DFT results

Crystal; Space group; System; Functional; Remark; Result; lab value
tetragonal AgAuGa2Se4; I-4; -; HSE06; -; average electron effective mass 0.08 m_e; -
monoclinic MgScVO4; C2/m; -; r²SCAN+U; -; "abs(CQ) for V 8.84 MHz; highest V NQR frequency 1.69 MHz"; -
orthorhombic NaGe3P3; Pmc21; -; HSE06 + SOC; -; thermoelectric power of the undoped crystal at 900 K with density-of-states scattering -930 uV/K; -
monoclinic Nb2S3; P21/m; (10-1) surface plane, top layer S, then S and S; r2SCAN; -; workfunction 4.84 eV; -
a-O-In-Ga-Zn (14.3 at.% In, 14.3 at.% Ga and 14.3 at.% Zn, balance O); -; substitutional Cr on the In site (CrIn); HSE06; "this method failed its lab check; a learned potential made the glass"; "SD of the (+3/+2) level above EV over sites 0.42 eV; SD of the (+2/+1) level above EV over sites 0.49 eV; SD of the (+1/0) level above EV over sites 0.69 eV; SD of the (+3/+1) level above EV over sites 0.30 eV"; -
orthorhombic Na2ZnGe; Cmcm; valence-band holes; HSE06 + SOC; -; "absolute Seebeck coefficient S(T = 600 K) at doping level N = 1e+18 cm⁻³ -34 uV/K; absolute Seebeck coefficient S(T = 600 K) at doping level N = 1e+19 cm⁻³ -22 uV/K; absolute Seebeck coefficient S(T = 600 K) at doping level N = 1e+20 cm⁻³ 62 uV/K; absolute Seebeck coefficient S(T = 600 K) at doping level N = 1e+21 cm⁻³ 51 uV/K"; -
baddeleyite-type TaON; -; native N interstitial (N(i)), in the growth that favours it most; r²SCAN with HSE06 band edges; further charges may be stable; defect formation enthalpy with the Fermi energy at midgap 5.11 eV; -
orthorhombic Tl3NpI8; C222; -; r²SCAN+U; -; "saturation magnetisation μ_0M_s 0.061 T; spin polarisation at the Fermi level 0.0 %"; -
tetragonal EuCo2As2; I4/mmm; (101) surface plane, top layer As, then Co; r2SCAN; -; workfunction 4.59 eV; -
cubic MgNiCuZn; F-43m; -; r2SCAN; -; "imaginary part of the interband dielectric function at 3 eV 11; imaginary part of the interband dielectric function at 5 eV 5.9"; -
amorphous Fe0.59Zr0.17Si0.15Ta0.09 alloy; -; -; r2SCAN; "a learned potential made the glass; some cells are partly ordered"; material density 8.04 g/cc; -
tetragonal NbWMo3; I4mm; (100) surface plane, 11.1 Å film; rev-vdW-DF2; doubtful: it includes the strain energy of another functional's geometry; surface energy per unit area 3.71 J m-2; -
Ag2AlGeS4; I-4; -; r2SCAN; -; splitting between the top valence band and the next same-spin band 1.30 eV; -
Zn2PtO4; Imma; at 600 K; r2SCAN; -; "κL along a in a single 100 nm grain 4.4 W/(m K); phonon thermal conductivity in the b direction inside one 100 nm grain 7.8 W/(m K); κL ∥ c (within one 100 nm grain) 4.0 W/(m K)"; -
orthorhombic Sr5Sn2P6; Pbam; -; r²SCAN+rVV10 shifted to the HSE06 gap; -; "computed absorption onset energy minus bandgap 0.28 eV; direct absorption edge (α = 10 μm⁻¹) 2.35 eV; absorption coefficient at 589 nm from direct transitions 7.1 per μm; limiting efficiency of a 0.5-micrometre-thick solar cell based on the direct absorption spectrum 24.1 %"; -
Y6Ge3SeS2; C2/m; -; r2SCAN; -; cell volume per atom 24.1 A^3/atom; -
Fe3Pd; P4/mmm; -; r2SCAN; -; "imaginary part of the interband dielectric function at 3 eV 14; imaginary part of the interband dielectric function at 5 eV 5.7"; -
monoclinic Bi2Te2S; C2/m; -; DD-RSH-CAM; -; computed E_gap 0.62 eV; Bi2Te2S (R-3m): band gap 0.22 eV (polycrystal, from the Seebeck coefficient against temperature)
Ba5AgAu; P21/m; -; r2SCAN; -; DOS(EF) 0.89 per eV per atom; -
monoclinic Na2Cd(SO4)2·2H2O; P21/c; -; HSE06; -; computed E_gap 6.15 eV; -
orthorhombic La4Al5Br2; Cmmm; -; r2SCAN; -; "free-carrier plasma frequency 1.80 eV; √⟨v_F²⟩ 2.95 ×10⁵ m/s; resistivity–mean free path product (ρλ) 50.3 ×10⁻¹⁶ Ω m²; smallest intraband plasma frequency 1.47 eV; maximum plasma energy ħω_p 2.17 eV; resistivity scaling figure of merit ρλ for the best axis 34.9 ×10⁻¹⁶ Ω m²"; -
triclinic Rb3NbF6; P-1; -; r2SCAN; -; net spin moment 0.20 Bohr magnetons per atom; -
cubic Mg3Pt2Al; Fd-3m; -; r2SCAN; -; "lightness (L*) 81; CIELAB a* (+ red, − green) 0.00; CIELAB b* (+ yellow, − blue) 4; C* value in CIELAB color space 4"; -
Cd (0001) (P63/mmc) on PdGa (100) (P213); -; -; r²SCAN+rVV10; -; "W_sep 1.46 J m-2; shortest distance across the interface 2.71 Å; work function of Cd minus that of PdGa -0.56 eV"; -
tetragonal PdAg2F; P4/mmm; -; r2SCAN; -; "Vzz at the Ag nucleus -2.66 ×10²¹ V/m²; Ag quadrupolar asymmetry parameter ηQ 0.00; Vzz at the F nucleus 2.56 ×10²¹ V/m²; F quadrupolar asymmetry parameter ηQ 0.00"; -
rhombohedral graphite (C); R-3m; -; r²SCAN+rVV10; -; average on-site harmonic force constant for carbon 772 N/m; -
tetragonal ordered Ba0.25Sr0.75Zn; P4/mmm; -; r2SCAN; -; "⟨V_Bader⟩(Ba) 30.2 Å³; ⟨V_Bader⟩(Sr) 22.5 Å³; ⟨V_Bader⟩(Zn) 36.5 Å³"; -
orthorhombic Sr5As2OSe; Cmc21; at 300 K; r²SCAN+rVV10; -; "κL along a in a single 100 nm grain 1.7 W/(m K); phonon thermal conductivity in the b direction inside one 100 nm grain 0.75 W/(m K); κL ∥ c (within one 100 nm grain) 0.78 W/(m K)"; -
C7H2ClF3O2; P21/c; -; r²SCAN + SOC; -; Eg (r2SCAN+SOC) 3.14 eV; -
monoclinic NaAg2TcBr8; P2/m; -; HSE06; -; computed E_gap 0.19 eV; -
orthorhombic CuGeIrS4; Imma; -; r2SCAN; -; "electron Fröhlich coupling constant 0.286; polaronic binding energy of a conduction electron 7.5 meV; electron polaron effective mass 0.47 m_e; valence-band Fröhlich constant 0.398; Eb (hole polaron) 10 meV; m_pol (holes) 0.63 m_e"; -
orthorhombic HfTi5Rh6; Immm; -; r2SCAN; -; "elastic shear modulus 65.2 GPa; elastic modulus (E) 176 GPa; Poisson's ratio ν 0.35; D_calc 9.48 g/cc; bulk modulus 199 GPa; elastic anisotropy index Aᵁ 0.33"; -